First-principles data

When DyOF (R-3m) is calculated with r²SCAN, the vibrational entropy (50 K) is 4.5 J/(mol K), the vibrational entropy (100 K) is 17.4 J/(mol K), the vibrational entropy (200 K) is 45.3 J/(mol K), the vibrational entropy (298 K) is 68.1 J/(mol K), the vibrational entropy (600 K) is 115.2 J/(mol K) and the vibrational entropy (1000 K) is 152.1 J/(mol K). We ran r²SCAN on Ba2SbO2Se2 (I4/mmm) and found that its energy above hull is 129 meV/atom, its cohesive energy is 4.41 eV/atom, its states at Fermi level is 0.16 per eV per atom, its unenhanced Sommerfeld coefficient is 2.59 mJ/(mol K²), its density is 5.99 g/cm³ and its formation energy with spin-orbit coupling is -1.927 eV/atom. We ran r²SCAN on Sr2YSnO6 (P21/c) and found that its energy above hull is 89 meV/atom, its cohesive energy is 5.54 eV/atom, its states at Fermi level is 0.54 per eV per atom, its unenhanced Sommerfeld coefficient is 12.6 mJ/(mol K²), its density is 5.48 g/cm³ and its formation energy with spin-orbit coupling is -2.736 eV/atom. We ran PBEsol+DMFT on MnCo3 (P-6m2) and found that its electronic heat capacity coefficient γ is 29.608 mJ/(mol K²). Measurements on Cr2O3 (R-3c) find a standard entropy of 81.2 J/(mol K) (hexagonal, 298 K). We ran r2SCAN+U on rhombohedral Cr2O3 (R-3c) and found that its vibrational entropy (50 K) is 1.0 J/(mol K), its vibrational entropy (100 K) is 8.5 J/(mol K), its vibrational entropy (200 K) is 36.5 J/(mol K), its vibrational entropy (298 K) is 66.5 J/(mol K), its vibrational entropy (600 K) is 138.5 J/(mol K) and its vibrational entropy (1000 K) is 198.5 J/(mol K). We ran r²SCAN on tetragonal HfTaAu (P4/nmm) and found that its energy above hull is 36 meV/atom, its cohesive energy is 6.27 eV/atom, its states at Fermi level is 0.75 per eV per atom, its unenhanced Sommerfeld coefficient is 5.28 mJ/(mol K²), its density is 16.34 g/cm³ and its formation energy with spin-orbit coupling is -0.374 eV/atom. When tetragonal Zr3TaFe4 (P4/mmm) is calculated with r²SCAN, the energy above hull is 119 meV/atom, the cohesive energy is 5.49 eV/atom, the states at Fermi level is 0.49 per eV per atom, the unenhanced Sommerfeld coefficient is 9.28 mJ/(mol K²), the density is 9.00 g/cm³ and the formation energy with spin-orbit coupling is -0.036 eV/atom. When hexagonal Nb4Cu3 (P6/mmm) is calculated with PBEsol+DMFT, the electronic heat capacity coefficient γ is 19.586 mJ/(mol K²). In experiments on In2Te (phase not stated), the density is 6.47 g/cm³ and the formation enthalpy is -19.1 kcal/mol (298 K). When In2Te (Cmcm) is calculated with r2SCAN+rVV10, the energy above hull is 41 meV/atom, the cohesive energy is 2.85 eV/atom, the states at Fermi level is 0.29 per eV per atom, the unenhanced Sommerfeld coefficient is 2.07 mJ/(mol K²), the density is 6.62 g/cm³ and the formation energy with spin-orbit coupling is -0.248 eV/atom. We ran r²SCAN on monoclinic Sr4Pd2Ag (Cm) and found that its energy above hull is 29 meV/atom, its cohesive energy is 3.05 eV/atom, its states at Fermi level is 0.38 per eV per atom, its unenhanced Sommerfeld coefficient is 6.37 mJ/(mol K²) and its density is 4.88 g/cm³. We ran PBEsol+DMFT on orthorhombic MnAl6 (Cmcm) (under uniaxial strain of -2.4% in the [010] direction) and found that its electronic heat capacity coefficient γ is 5.621 mJ/(mol K²). We ran r²SCAN on monoclinic InAl2P3 (Cc) and found that its isochoric heat capacity (50 K) is 24.6 J/(mol K), its isochoric heat capacity (100 K) is 58.8 J/(mol K), its isochoric heat capacity (200 K) is 106.8 J/(mol K), its isochoric heat capacity (298 K) is 126.6 J/(mol K), its isochoric heat capacity (600 K) is 143.4 J/(mol K) and its isochoric heat capacity (1000 K) is 147.6 J/(mol K). When CaBi2 (Cmcm) is measured, the Sommerfeld coefficient is 4.11 mJ/(mol K²) (after taking off 0.5 for impurity phases, from 0.9 to 1.8 K, from the heat capacity, on a single crystal). We ran r2SCAN+rVV10 on orthorhombic CaBi2 (Cmcm) and found that its energy above hull is 0.0 meV/atom, its cohesive energy is 3.08 eV/atom, its states at Fermi level is 0.29 per eV per atom, its unenhanced Sommerfeld coefficient is 2.04 mJ/(mol K²), its density is 8.30 g/cm³ and its formation energy with spin-orbit coupling is -0.634 eV/atom. We ran r²SCAN on NaBaPdH3 (P63/mmc) and found that its vibrational entropy (50 K) is 26.4 J/(mol K), its vibrational entropy (100 K) is 64.2 J/(mol K), its vibrational entropy (200 K) is 120.6 J/(mol K), its vibrational entropy (298 K) is 161.4 J/(mol K), its vibrational entropy (600 K) is 244.8 J/(mol K) and its vibrational entropy (1000 K) is 313.8 J/(mol K). We ran PBEsol+DMFT on tetragonal Ti2Ru3Al (P4/mmm) and found that its electronic heat capacity coefficient γ is 6.024 mJ/(mol K²). We ran r2SCAN, quasi-harmonic to first order, at constant pressure, with the electrons' part, if any on HgZnSeS (R3m) and found that its heat capacity at constant pressure at 300 K by r2SCAN is 94.8 J/(mol K). When hexagonal Y2CuSi3 (P6/mmm) is calculated with r²SCAN, the energy above hull is 12 meV/atom, the cohesive energy is 5.14 eV/atom, the states at Fermi level is 0.31 per eV per atom, the unenhanced Sommerfeld coefficient is 4.44 mJ/(mol K²) and the density is 4.82 g/cm³. When tetragonal Ti4IrBi2 (I4/mcm) is calculated with r²SCAN, the energy above hull is 0.0 meV/atom, the cohesive energy is 4.82 eV/atom, the states at Fermi level is 0.37 per eV per atom, the unenhanced Sommerfeld coefficient is 6.16 mJ/(mol K²), the density is 9.26 g/cm³ and the formation energy with spin-orbit coupling is -0.452 eV/atom. Experiment gives Cu3AsSe4 (I-42m) a density of 5.61 g/cm³. When orthorhombic Cu3AsSe4 (Pmn2_1) is calculated with r²SCAN, the energy above hull is 8 meV/atom, the cohesive energy is 3.27 eV/atom, the states at Fermi level is 0.17 per eV per atom, the unenhanced Sommerfeld coefficient is 3.28 mJ/(mol K²) and the density is 5.66 g/cm³. When monoclinic CaGe4O9 (C2) is calculated with r²SCAN, the vibrational entropy (50 K) is 14 J/(mol K), the vibrational entropy (100 K) is 57 J/(mol K), the vibrational entropy (200 K) is 158 J/(mol K), the vibrational entropy (298 K) is 246 J/(mol K), the vibrational entropy (600 K) is 447 J/(mol K) and the vibrational entropy (1000 K) is 613 J/(mol K). We ran r²SCAN on orthorhombic Zr3Ta (Pmmn) and found that its energy above hull is 126 meV/atom, its cohesive energy is 6.13 eV/atom, its states at Fermi level is 0.86 per eV per atom, its unenhanced Sommerfeld coefficient is 8.12 mJ/(mol K²), its density is 8.67 g/cm³ and its formation energy with spin-orbit coupling is 0.122 eV/atom. When monoclinic Pd8AgAs2 (C2/m) is calculated with r²SCAN, the energy above hull is 38 meV/atom, the cohesive energy is 4.02 eV/atom, the states at Fermi level is 0.41 per eV per atom, the unenhanced Sommerfeld coefficient is 10.6 mJ/(mol K²) and the density is 10.49 g/cm³. We ran r²SCAN on tetragonal La2MgAg3Ga4 (P-4m2) and found that its energy above hull is 104 meV/atom, its cohesive energy is 3.39 eV/atom, its states at Fermi level is 0.49 per eV per atom, its unenhanced Sommerfeld coefficient is 11.6 mJ/(mol K²) and its density is 6.98 g/cm³. When Sc2RhSn6 (Cmmm) (temperature: 1100, phases: both) is calculated with r²SCAN, the change of enthalpy from crystal to melt at 1100 K, by ab initio dynamics is 153.0 kJ/mol, the change of volume from crystal to melt at 1100 K, by ab initio dynamics is 8.1 %, the density of the melt at 1100 K, by ab initio dynamics is 6.37 g/cm³, the mean diffusion coefficient of the melt's atoms at 1100 K, by ab initio dynamics is 1.5 10⁻⁵ cm²/s, the density of states at the Fermi level of the melt at 1100 K, by ab initio dynamics is 0.59 per eV and atom and the volume of the crystal at 1100 K, by ab initio dynamics is 24.24 Å³ per atom. Measurements on GaP (F-43m) find a Grüneisen parameter of 0.76 (high-temperature value, thermal expansion), a heat capacity of 43.8 J/(mol K) (298 K) and a standard entropy of 12.5 cal/(mol K) (298 K). Measurements on GaP (cubic, F-43m) find a linear thermal expansion coefficient of 4.7 10⁻⁶/K (single crystal, 300 K). We ran r²SCAN on orthorhombic GaP (Cmc2_1) and found that its mean linear thermal expansion coefficient at 300 K is 4.675 10⁻⁶/K, its mean Grüneisen parameter at 300 K is 0.691, its heat capacity at constant pressure at 300 K is 43.54 J/(mol K) and its entropy at 298.15 K is 51.26 J/(mol K). When rhombohedral Er3Tl4 (R-3) (temperature: 300) is calculated with PET-OMat, anharmonic (SCPH), at 300 K, on a structure that the potential relaxed and DFT didn't, the volume at 300 K by SCPH in a learned potential is 27.36 Å³ per atom and the vibrational entropy at 300 K by SCPH in a learned potential is 384.3 J/(mol K). As measured, BaMgF4 (Cmc21) has a bulk modulus of 60.65 GPa (orthorhombic, 293 K, adiabatic, Hill average of single-crystal constants, ultrasonic pulse). We ran r²SCAN on orthorhombic BaMgF4 (Cmc2_1) and found that its bulk modulus at 0 K is 56 GPa, its bulk modulus at 300 K is 56 GPa, its heat capacity at constant pressure at 300 K is 132.6 J/(mol K) and its specific heat at 300 K is 0.558 J/(g K). We ran r2SCAN+rVV10 on Ag3ZrTe4 (P-43m) and found that its energy above hull is 95 meV/atom, its cohesive energy is 3.54 eV/atom, its states at Fermi level is 1.00 per eV per atom, its unenhanced Sommerfeld coefficient is 18.88 mJ/(mol K²), its density is 6.07 g/cm³ and its formation energy with spin-orbit coupling is -0.358 eV/atom. We ran PBEsol+DMFT on tetragonal Co8Al (I4/mmm) and found that its electronic heat capacity coefficient γ is 113.58 mJ/(mol K²). We ran PBEsol+DMFT on rhombohedral YNiCuCd (R3m) and found that its electronic heat capacity coefficient γ is 6.212 mJ/(mol K²). When tetragonal Cu5InSi (P4/mmm) is calculated with r²SCAN, the energy above hull is 95 meV/atom, the cohesive energy is 3.77 eV/atom, the states at Fermi level is 0.30 per eV per atom, the unenhanced Sommerfeld coefficient is 5.04 mJ/(mol K²) and the density is 7.94 g/cm³. We ran r2SCAN+rVV10 on hexagonal Y6CuBi2 (P-62m) and found that its energy above hull is 0.0 meV/atom, its cohesive energy is 4.51 eV/atom, its states at Fermi level is 0.61 per eV per atom, its unenhanced Sommerfeld coefficient is 12.96 mJ/(mol K²), its density is 6.67 g/cm³ and its formation energy with spin-orbit coupling is -0.571 eV/atom.